Computed values

formula; symmetry; system; functional; surface ionisation energy I at the semilocal level [eV]; surface electron affinity at the semilocal level [eV]; experiment
thenardite-type cadmium orthosilicate; -; (111) slab; r2SCAN+rVV10; 5.61; 3.44; -
zinc blende ZnS; F-43m, No. 216; (110) slab; r2SCAN+rVV10; 6.32; 3.61; surface ionisation energy 7.5 eV ((110) face, photoemission), surface electron affinity 3.8 eV ((110) face, photoemission ionisation energy minus band gap)
Hf2Br6Cl; P-1, No. 2; (001) slab, against: TiO2; r2SCAN+rVV10; 4.79; 4.21; -
defect chalcopyrite mercury gallium selenide; I-4, No. 82; (100) slab; r2SCAN+rVV10; 6.45; 5.15; -
molybdenum(VI) oxide-II; P21/m, No. 11; (001) slab; r2SCAN+rVV10; 8.89; 6.56; MoO3 (Pnma): surface ionisation energy 9.5 eV, surface electron affinity 6.4 eV